{"formula": "hexagonal NiCN2", "sg": "#187", "case": "at 8 GPa", "xc": "B3LYP", "maximum local spin moment [μ_B]": 1.477}
{"formula": "trigonal GaFeRbF6", "sg": "#149", "case": "+2.4% shear strain between [0001] and [1-100]", "xc": "HSE", "maximum local spin moment [μ_B]": 3.635, "shear stress τ [GPa]": 0.283}
{"formula": "orthorhombic FeNa3As2", "sg": "#72", "xc": "GGA-PBE", "maximum local spin moment [μ_B]": 2.850}
{"formula": "NaAgMnTe2", "sg": "Cm", "case": "at 1.5 GPa", "xc": "OFR2", "maximum local spin moment [μ_B]": 4.229}
{"formula": "cubic AlRuCrHf", "sg": "#216", "case": "spins up-up-down-down", "xc": "r²SCAN", "maximum local spin moment [μ_B]": 2.829, "ΔE relative to the FM-initialised state [meV per Cr atom]": 205.3}
{"formula": "monoclinic CuB2O4", "sg": "#15", "xc": "r²SCAN", "remark": "not the ground state", "maximum local spin moment [μ_B]": 0.714}
{"formula": "orthorhombic AgNiC4N4", "sg": "#63", "xc": "BEEF-vdW", "remark": "doubtful: it relaxed to a cell whose proportions differ from the given one's by over 8%", "maximum local spin moment [μ_B]": 0.475}
{"formula": "monoclinic Pt2VMoSe8", "sg": "#3", "case": "atomically thin sheet, 2 layers", "xc": "HSE", "maximum local spin moment [μ_B]": 1.077}
{"formula": "trigonal VMnInH6", "sg": "#149", "xc": "HSE", "remark": "doubtful", "maximum local spin moment [μ_B]": 2.269}
{"formula": "monoclinic SnVHf2S8", "sg": "#10", "case": "atomically thin sheet, 1 layer", "xc": "HSE06+D3(BJ)", "maximum local spin moment [μ_B]": 1.077}
{"formula": "tetragonal MnRbCl2Br", "sg": "#140", "xc": "TASK", "maximum local spin moment [μ_B]": 4.606}
{"formula": "rhombohedral RuLaBa2O6", "sg": "#148", "case": "+1.6% uniaxial strain along [1-100], other dimensions held", "experiment": "unstrained RuLaBa2O6 (P-1): ordered moment 1.96 μB (powder, for Ru, neutron diffraction)", "xc": "HSE", "maximum local spin moment [μ_B]": 2.202, "strain-induced change in total energy [meV atom⁻¹]": 2.008, "uniaxial stress (tension positive) [GPa]": 3.020}